- cubic perovskite BaNbO3 [Pm-3m], pH: 7: a Pourbaix diagram (r2SCAN, with tabulated energies of ions and oxides) ΔG_pbx (pH 7, 1.23 V) 0.44 eV per atom, fraction of atoms, not counting oxygen and hydrogen, that pass into solution or the gas phase at pH 7 and a potential of 1.23 V 50 %